First-principles data

amorphous boron silicon phosphorus aluminum oxide (B0.46Si0.26P0.18Al0.1O1.81) by DFT (r2SCAN) (remark: a learned potential made the glass) → εs 4.113
MoO8P2 [C2/m] by r2SCAN+rVV10 → bulk modulus divided by modulus of rigidity 1.47, P-wave velocity VP 5.84 km/s, transverse speed of sound 3.49 km/s, Debye velocity 3.86 km/s, Debye temperature (ΘD) 503 K, amorphous limit of the lattice thermal conductivity 1.4 W m-1 K-1
TlIn2NpO8 [Cmmm] by DFT (r2SCAN) → hole effective mass along the b axis 1.1 m_e, hole effective mass along the c axis 1.2 m_e, m*h,a 2.9 m_e
TlHgCl3 [Pnma] by r2SCAN + SOC → electronic band gap at the r2SCAN+SOC level 2.75 eV; vs experiment: band gap 2.74 eV (single crystal, 292 K, optical absorption edge)